Computed values

r²SCAN predicts that CoRh5Al6 (Immm) has a ρλ figure of merit along the worst transport axis of 24.8 ×10⁻¹⁶ Ω m².
Experiment gives MnAlF5 (Cmcm) a volume of 12.03 Å³/atom (diffraction). r2SCAN+U predicts that MnAlF5 (Cmcm) has a volume per atom of 12.1 Å³ per atom.
r²SCAN predicts that IrPtAg (P4/nmm) has a CIE 1976 lightness of 89, a CIELAB a* of 2, a b* value of 4 and a CIELAB chroma C* of 4.
HSE06, as a correction to r2SCAN+rVV10 gives the (001) surface of W7S30 (P1) (against: water) a surface IP (HSE06) of 5.86 eV and a depth of the HSE06 conduction band minimum below the vacuum level of 3.48 eV.
r²SCAN predicts that Pt3Sb (I4/mmm) has a density ρ of 17.5 g/cm3.
r²SCAN predicts that La3RuTl (Pnma) has a density ρ of 7.45 g/cm3, an E_compound − E_competing phases of 47 meV per atom, a crystal binding energy relative to isolated atoms of 4.45 eV atom⁻¹ and an electronic DOS g(E_F) of 0.44 per eV per atom.
HSE gives β-tantalum oxynitride a high-frequency dielectric constant ε_∞ of 7.14, a min. optical phonon freq. (Γ point) of 132 cm-1 and a highest optical phonon frequency for q → 0 including the nonanalytic term of 857 cm-1.
GGA-PBEsol gives Sc2MoO6 (I-42m) a softest optical mode frequency at q = 0 (negative if unstable) of 100.1 cm-1, a mean high-frequency relative permittivity of 4.855, a zero-frequency electronic refractive index (directional average) of 2.204 and a birefringence Δn (n_e − n_o) of -0.059.